Simulation summary

r²SCAN gives Ca1 Mg4 Sn2 (P42/mnm, No. 136) a cell volume per atom of 25.3 A^3/atom. r²SCAN+D4 gives Bi1 Cl1 Hg1 O2 (C2/c, No. 15) a cell volume per atom of 19.6 A^3/atom. r²SCAN gives Ru3 Sn4 (R-3m, No. 166) a cell volume per atom of 18.4 A^3/atom. rVV10 gives C4 Mn1 N1 S5 (C2/c, No. 15) (pressure: 4 GPa) a cell volume per atom of 17.9 A^3/atom. r²SCAN gives Na2 P1 Rb1 (R3m, No. 160) a cell volume per atom of 32.5 A^3/atom. r²SCAN predicts that Sr2YInS5 (Cmc21) has a cell volume per atom of 24.5 A^3/atom. MACE-MPA-0 (machine-learned potential) gives C1 Mo2 P2 Sr2 (C2/m, No. 12) a cell volume per atom of 20.0 A^3/atom. HSE predicts that MoPAs (Cmc21) has a cell volume per atom of 15.5 A^3/atom. r²SCAN predicts that Ag3 Al1 Ba2 Sn4 (P-4m2, No. 115) has a cell volume per atom of 26.7 A^3/atom. Experimentally, EuBr3·6H2O (P2/c) has a volume of 12.55 Å³/atom (293 K, diffraction). r²SCAN+rVV10 gives EuBr3·6H2O (P2/c, No. 13) a cell volume per atom of 12.2 A^3/atom. r²SCAN+D3(BJ) predicts that S4 Sn1 V1 (P2/m, No. 10) has a cell volume per atom of 20.4 A^3/atom. r²SCAN predicts that Au1 Hf1 N1 Ti1 (Cmcm, No. 63) has a cell volume per atom of 14.3 A^3/atom. HISS predicts that N4 Sc1 Zr3 (Pm-3m, No. 221) has a cell volume per atom of 11.7 A^3/atom. r²SCAN+U gives Cs2 F12 Tl1 V3 (P-1, No. 2) a cell volume per atom of 17.2 A^3/atom. Stillinger-Weber (force field) predicts that Hg3 Se2 Te2 Zn1 (Cmm2, No. 35) has a cell volume per atom of 29.4 A^3/atom. r²SCAN gives O1 Sc1 Y3 (Pm-3m, No. 221) a cell volume per atom of 23.5 A^3/atom. r²SCAN gives Co1 Si2 V5 (P-4m2, No. 115) (+3.6% [110] uniaxial strain) a cell volume per atom of 12.5 A^3/atom. r²SCAN+U gives F6 K2 V1 (C2/m, No. 12) a cell volume per atom of 14.2 A^3/atom. GGA-PBEsol gives Ca1 N1 Nb1 O2 (P4mm, No. 99) a cell volume per atom of 13.4 A^3/atom. GGA-PBEsol predicts that Nb3MoRu2 (P4/mmm) (-2% biaxial strain in the (001) plane) has a cell volume per atom of 15.4 A^3/atom. r²SCAN+U gives Al2 La3 Ni1 O9 (P-3m1, No. 164) a cell volume per atom of 11.0 A^3/atom. r²SCAN+rVV10 gives a random alloy of Cu0.75Ag0.25InTe2 (I-42d) a cell volume per atom of 30.7 A^3/atom. SevenNet-0 (machine-learned potential) predicts that Lu4 O9 Sr3 (R3, No. 146) has a cell volume per atom of 15.5 A^3/atom. vdW-DF3-opt2 gives Ba1 Mg1 O2 (P4/nmm, No. 129) a cell volume per atom of 15.2 A^3/atom. r²SCAN predicts that Ba1 Mn1 Nb4 O8 (P4/m, No. 83) has a cell volume per atom of 12.6 A^3/atom. HSE gives InSn2 (I4/mmm) (remark: doubtful: it relaxed to a cell whose proportions differ from the given one's by over 8%) a cell volume per atom of 27.1 A^3/atom. HSE predicts that InGaNAs (R3m) (-1% biaxial strain in the (0001) plane) has a cell volume per atom of 18.8 A^3/atom. r²SCAN gives Ba2LaAg3O6 (P4/mmm) a cell volume per atom of 17.6 A^3/atom. r²SCAN predicts that ordered Mg1.5Zn0.5Ag (P4/mmm, No. 123) has a cell volume per atom of 17.8 A^3/atom. HSE12s predicts that Al1 Ba12 Zn2 (I4/m, No. 87) has a cell volume per atom of 53.1 A^3/atom. r²SCAN gives Ag2 Hg1 S3 Se1 Si1 (Cm, No. 8) a cell volume per atom of 23.1 A^3/atom. GGA-PBEsol predicts that TaNi2Cu (I-4m2) has a cell volume per atom of 12.3 A^3/atom.